At the HSE06 hybrid DFT level, ordered Sb2Se1.5S1.5 in Pmc21 shows a calculated E_g (direct) of 1.78 eV. As measured, Sb2Se1.5S1.5 (alloy, Pnma) has a band gap of 1.33 eV (nanostructure, optical absorption). According to B3LYP, Rb4Ge(P2Se6)2 in Pca21 (at the r2SCAN+rVV10 geometry) (remark: it relaxed far from the starting structure) has a calculated E_g (direct) of 2.55 eV. At the HSE06 hybrid DFT level, BaGd2PtO5 in P4/mbm shows a calculated E_g (direct) of 4.04 eV and a calculated band gap in the presence of spin-orbit coupling of 3.77 eV. At the HSE06 hybrid DFT level, NH4La(C2O4)2 in P21/c shows a calculated E_g (direct) of 4.90 eV and a calculated band gap in the presence of spin-orbit coupling of 4.87 eV. At the HSE06 hybrid DFT level, Cd2PbSiAs4 in I-4 shows a calculated E_g (direct) of 0.43 eV, a calculated band gap in the presence of spin-orbit coupling of 0.30 eV and a calculated lowest direct bandgap including spin-orbit interaction of 0.30 eV. At the HSE06 hybrid DFT level, CsNa2AgCl4 in Cmcm shows a calculated E_g (direct) of 4.74 eV and a calculated band gap in the presence of spin-orbit coupling of 4.69 eV. According to LAK, terbium orthovanadate (TbVO4) in I41/amd (remark: 4f levels left out) has a calculated E_g (direct) of 3.40 eV. According to HSE06 hybrid DFT, Ca5Ta4O15 in P-3c1 has a calculated E_g (direct) of 5.32 eV, a calculated band gap in the presence of spin-orbit coupling of 5.19 eV and a calculated lowest direct bandgap including spin-orbit interaction of 5.24 eV.